Calculated properties

B1 PbSe by GGA-PBE => αV/3 (300 K) 26.16 ×10⁻⁶ K⁻¹, Grüneisen parameter at 300 K 2.752, heat capacity at 300 K under constant pressure 52.42 J/(mol K), entropy S at T = 298.15 K 104.82 J/(mol K); vs experiment: linear thermal expansion coefficient 19.5 10⁻⁶/K (298 K), Grüneisen parameter 1.65 (NaCl type), heat capacity 50 J/(mol K) (cubic, single crystal), standard entropy 102.5 J/(mol K) (clausthalite, 298.15 K)
Cd4Te3Se (Cm) by GGA-PBEsol => αV/3 (300 K) 3.513 ×10⁻⁶ K⁻¹, Grüneisen parameter at 300 K 0.370, heat capacity at 300 K under constant pressure 194.56 J/(mol K), entropy S at T = 298.15 K 375.36 J/(mol K)
CsCl-type RuHf by GGA-PBEsol => αV/3 (300 K) 6.211 ×10⁻⁶ K⁻¹, Grüneisen parameter at 300 K 1.665, heat capacity at 300 K under constant pressure 48.22 J/(mol K), entropy S at T = 298.15 K 67.64 J/(mol K)
magnesium gold antimonide MgAuSb (F-43m) by PET-OMAD-S (machine-learned potential) => αV/3 (300 K) 18.50 ×10⁻⁶ K⁻¹, Grüneisen parameter at 300 K 2.200, heat capacity at 300 K under constant pressure 74.55 J/(mol K), entropy S at T = 298.15 K 120.30 J/(mol K)
B2 TiOs (Pm-3m) by GGA-PBEsol => αV/3 (300 K) 5.551 ×10⁻⁶ K⁻¹, Grüneisen parameter at 300 K 1.709, heat capacity at 300 K under constant pressure 46.02 J/(mol K), entropy S at T = 298.15 K 55.02 J/(mol K)
hafnium scandium nitride HfScN2 (P4/mmm) by GGA-PBEsol => αV/3 (300 K) 6.160 ×10⁻⁶ K⁻¹, Grüneisen parameter at 300 K 1.677, heat capacity at 300 K under constant pressure 77.08 J/(mol K), entropy S at T = 298.15 K 69.68 J/(mol K)
rock-salt RbI (Fm-3m) by PET-OMAD-S (machine-learned potential) => αV/3 (300 K) 44.55 ×10⁻⁶ K⁻¹, Grüneisen parameter at 300 K 1.698, heat capacity at 300 K under constant pressure 52.96 J/(mol K), entropy S at T = 298.15 K 120.54 J/(mol K); vs experiment: linear thermal expansion coefficient 39.2 10⁻⁶/K (283 K), Grüneisen parameter 1.447 (rock salt, single crystal, 300 K), heat capacity 53 J/(mol K), standard entropy 28.21 cal/(mol K) (298 K)
B1 AgBr by GGA-PBEsol => αV/3 (300 K) 28.16 ×10⁻⁶ K⁻¹, Grüneisen parameter at 300 K 2.488, heat capacity at 300 K under constant pressure 52.30 J/(mol K), entropy S at T = 298.15 K 103.54 J/(mol K); vs experiment: linear thermal expansion coefficient 33.8 10⁻⁶/K (single crystal, 300 K), Grüneisen parameter 2.1 (from thermal expansion, compressibility and heat capacity), heat capacity 52.38 J/(mol K) (cubic), standard entropy 107.1 J/(mol K) (bromargyrite, 298 K)
Au (Fm-3m) by PET-OMAD-S (machine-learned potential) => αV/3 (300 K) 16.82 ×10⁻⁶ K⁻¹, Grüneisen parameter at 300 K 3.373, heat capacity at 300 K under constant pressure 25.78 J/(mol K), entropy S at T = 298.15 K 48.52 J/(mol K); vs experiment: linear thermal expansion coefficient 14 10⁻⁶/K (bonding wire), Grüneisen parameter 3.03 (fcc), heat capacity 25.6 J/(mol K) (300 K), standard entropy 11.4 cal/(mol K) (298 K, third-law calorimetry)
indium phosphide InP by PET-OMAD-S (machine-learned potential) => αV/3 (300 K) 3.798 ×10⁻⁶ K⁻¹, Grüneisen parameter at 300 K 0.493, heat capacity at 300 K under constant pressure 45.28 J/(mol K), entropy S at T = 298.15 K 64.36 J/(mol K); vs experiment: linear thermal expansion coefficient 4.5 10⁻⁶/K (cubic), Grüneisen parameter 0.6 (high-temperature value, thermal expansion), heat capacity 45.44 J/(mol K) (cubic), standard entropy 14.28 cal/(mol K) (298 K)
BaSrMo2O8 (I-4) by PET-OMAD-S (machine-learned potential) => αV/3 (300 K) 13.55 ×10⁻⁶ K⁻¹, Grüneisen parameter at 300 K 1.232, heat capacity at 300 K under constant pressure 236.6 J/(mol K), entropy S at T = 298.15 K 292.8 J/(mol K)
rock-salt TiC (Fm-3m) by GGA-PBE => αV/3 (300 K) 6.008 ×10⁻⁶ K⁻¹, Grüneisen parameter at 300 K 1.593, heat capacity at 300 K under constant pressure 35.02 J/(mol K), entropy S at T = 298.15 K 25.40 J/(mol K); vs experiment: linear thermal expansion coefficient 7.4 10⁻⁶/K (fcc), heat capacity 33.8 J/(mol K) (NaCl type), standard entropy 24.23 J/(mol K) (298 K)
HfNiGe (F-43m) by PET-OMAD-S (machine-learned potential) => αV/3 (300 K) 7.775 ×10⁻⁶ K⁻¹, Grüneisen parameter at 300 K 1.428, heat capacity at 300 K under constant pressure 70.77 J/(mol K), entropy S at T = 298.15 K 94.44 J/(mol K)
ilmenite-type NaNbO3 (R-3) by PET-OMAD-S (machine-learned potential) => αV/3 (300 K) 14.12 ×10⁻⁶ K⁻¹, Grüneisen parameter at 300 K 1.183, heat capacity at 300 K under constant pressure 99.05 J/(mol K), entropy S at T = 298.15 K 103.10 J/(mol K); vs experiment: NaNbO3 (rhombic, Pbcm): standard entropy 117 J/(mol K) (298 K)
B2 NiAl by GGA-PBEsol => αV/3 (300 K) 11.79 ×10⁻⁶ K⁻¹, Grüneisen parameter at 300 K 1.927, heat capacity at 300 K under constant pressure 45.88 J/(mol K), entropy S at T = 298.15 K 51.02 J/(mol K); vs experiment: linear thermal expansion coefficient 15.1 10⁻⁶/K (B2 (CsCl type)), heat capacity 45.9 J/(mol K) (300 K), standard entropy 12.93 cal/(mol K) (CsCl type, 298 K)
antifluorite K2Te by PET-OMAD-S (machine-learned potential) => αV/3 (300 K) 23.76 ×10⁻⁶ K⁻¹, Grüneisen parameter at 300 K 1.034, heat capacity at 300 K under constant pressure 75.27 J/(mol K), entropy S at T = 298.15 K 145.47 J/(mol K)
Ag, at 9 gigapascals by GGA-PBEsol => αV/3 (300 K) 11.27 ×10⁻⁶ K⁻¹, Grüneisen parameter at 300 K 2.242, heat capacity at 300 K under constant pressure 24.71 J/(mol K), entropy S at T = 298.15 K 37.61 J/(mol K); vs experiment: Ag (Fm-3m) at ambient pressure: linear thermal expansion coefficient 19 10⁻⁶/K (298 K); Ag (close-packed, Fm-3m) at ambient pressure: Grüneisen parameter 2.4; Ag (fcc, Fm-3m) at ambient pressure: heat capacity 25.3 J/(mol K) (298 K); Ag (native silver, Fm-3m) at ambient pressure: standard entropy 42.55 J/(mol K) (298 K)
galena (PbS) (Fm-3m) by PET-OMAD-S (machine-learned potential) => αV/3 (300 K) 22.40 ×10⁻⁶ K⁻¹, Grüneisen parameter at 300 K 2.288, heat capacity at 300 K under constant pressure 50.68 J/(mol K), entropy S at T = 298.15 K 92.32 J/(mol K); vs experiment: linear thermal expansion coefficient 19 10⁻⁶/K (galena, 300 K), Grüneisen parameter 2 (NaCl type), heat capacity 50 J/(mol K) (298 K), standard entropy 91.3 J/(mol K) (cubic, 298 K)
B4As3N (P-43m) by PET-OMAD-S (machine-learned potential) => αV/3 (300 K) 4.356 ×10⁻⁶ K⁻¹, Grüneisen parameter at 300 K 0.940, heat capacity at 300 K under constant pressure 132.56 J/(mol K), entropy S at T = 298.15 K 112.56 J/(mol K)
AlInSb2 (P-4m2) by GGA-PBEsol => αV/3 (300 K) 4.569 ×10⁻⁶ K⁻¹, Grüneisen parameter at 300 K 0.538, heat capacity at 300 K under constant pressure 94.28 J/(mol K), entropy S at T = 298.15 K 155.12 J/(mol K)
intermetallic HfZrNi2Sn2 (P-4m2) by PET-OMAD-S (machine-learned potential) => αV/3 (300 K) 8.687 ×10⁻⁶ K⁻¹, Grüneisen parameter at 300 K 1.553, heat capacity at 300 K under constant pressure 142.98 J/(mol K), entropy S at T = 298.15 K 196.44 J/(mol K)
cubic BAs (F-43m), at 3 GPa by GGA-PBE => αV/3 (300 K) 3.824 ×10⁻⁶ K⁻¹, Grüneisen parameter at 300 K 0.798, heat capacity at 300 K under constant pressure 34.30 J/(mol K), entropy S at T = 298.15 K 31.44 J/(mol K); vs experiment: BAs (F-43m) at ambient pressure: heat capacity 32.382 J/(mol K) (298.15 K), standard entropy 31.5 J/(mol K) (298 K); BAs (cubic, F-43m) at ambient pressure: linear thermal expansion coefficient 3.85 10⁻⁶/K (X-ray diffraction), Grüneisen parameter 0.82
antifluorite Mg2Sn (Fm-3m) by GGA-PBEsol => αV/3 (300 K) 17.31 ×10⁻⁶ K⁻¹, Grüneisen parameter at 300 K 1.502, heat capacity at 300 K under constant pressure 72.33 J/(mol K), entropy S at T = 298.15 K 103.92 J/(mol K); vs experiment: linear thermal expansion coefficient 15 10⁻⁶/K (293 K), Grüneisen parameter 1.27 (high-temperature value, thermal expansion), heat capacity 72.5 J/(mol K) (300 K), standard entropy 24.25 cal/(mol K) (298 K)
body-centered cubic Na by GGA-PBEsol (remark: doubtful) => αV/3 (300 K) 58.76 ×10⁻⁶ K⁻¹, Grüneisen parameter at 300 K 1.224, heat capacity at 300 K under constant pressure 26.48 J/(mol K), entropy S at T = 298.15 K 48.84 J/(mol K); vs experiment: linear thermal expansion coefficient 71 10⁻⁶/K (298 K, CRC Handbook value), Grüneisen parameter 1.25 (bcc), heat capacity 27.73 J/(mol K) (293 K), standard entropy 51.21 J/(mol K) (298 K)